Computed values

When Mg₃As₂ (R3̄c) is calculated with DFT (r2SCAN), the electron eff. mass (ab plane) is 0.63 m_0 and the conduction-band effective mass along c is 0.42 m_0. We ran DFT (PBEsol) on SrP₂O₆ (C2/m) and found that its V/N is 11.1 Å³ per atom. As measured, SrP2O6 (P21/c) has a volume of 13.76 Å³/atom (diffraction). When Fe₇CoN₂ (I4/mmm) is calculated with PBEsol+SOC, the magnetic moment per atom is 1.83 Bohr magnetons per atom. We ran r²SCAN with HSE06 band edges on Zr on Pr's site in NaPrO2 (I41/amd) (remark: further charges may be stable) and found that its full width at half maximum of the emission band at 300 K for hole capture at charge 0 is 0.66 eV.